| Crystal | Space group | System | Theory | Result | experiment |
|---|---|---|---|---|---|
| calciotantite (Ta4CaO11) | - | single point on the r2SCAN geometry | HSE06 | calculated least direct gap 5.22 eV | band gap = 4.5 eV (optical transmission) |
| V4Li2Na2Se5S3 | No. 8 | - | PBEsol | formation energy -1.03 eV per atom | - |